## beta-Ga2O3 in C2/m, No. 12, complex of a lithium-for-gallium substitution and a zinc-for-gallium substitution
PBE0 results
ε(0/−) − Ev: 2.01 eV
ε(−/2−) − Ev: 2.21 eV
ε(2−/3−) − Ev: 2.68 eV

## BiIn3Te6 in P21/m, No. 11, fluorine-for-tellurium substitution, site 2e at 0.21 0.25 0.57, in the growth that favours it most
r2SCAN+rVV10 with HSE06 band edges results
remark: further charges may be stable
defect formation energy with EF halfway between the VBM and CBM: 0.88 eV

## Ba3Ir in P63/mcm
r2SCAN+rVV10 results
magnetization: 0.016 T
spin polarisation at the Fermi level: -2 %

## 1L WSSe (S side down)/Ti(11-20) interface
r2SCAN+rVV10 results
remark: the sheet didn't stay whole
rigid work of separation: 3.50 J m⁻²
interlayer distance: 1.69 Å
WF of the contact: 3.33 eV
vacuum level (VL) shift due to the added sheet: 0.770 eV

## GaS in P-6m2
r2SCAN and r2SCAN+rVV10 results
refractive index n⊥ for polarisation normal to c: 2.531
refractive index for light polarized along the c axis: 2.214
lab value: GaS (P63/mmc): refractive index = 2.715 (at 633 nm); GaS (beta, hexagonal layered, P63/mmc): refractive index = 2.65 (single crystal, at 1000 nm, in the basal plane, 300 K, optical transmission and reflection)

## Mg2Hf6CN7 in Fm-3m
r2SCAN results
energy width ΔE of the transparent range above the lowest plasmon resonance: 0.00 eV
width of the spectral range with hyperbolic behavior: 0.00 eV
chroma C*: 53
L*: 62
red–green coordinate a*: 5
b* value: 53

## Pt3In in I4/mmm, No. 139
r2SCAN results
remark: metallic, and in good metals electrons carry most of the heat
bulk modulus divided by modulus of rigidity: 4.06
longitudinal wave velocity: 4.00 km/s
vt: 1.72 km/s
Debye velocity: 1.95 km/s
Debye temperature: 229 K
lower limit of lattice thermal conductivity: 0.65 W/(m·K)
lab value: Pt3In (Cu3Au type, Pm-3m): Debye temperature = 272 K (calorimetric, extrapolated to 0 K)

## Ti3In in P4/mmm
PBEsol results
V/N: 17.6 Å³/atom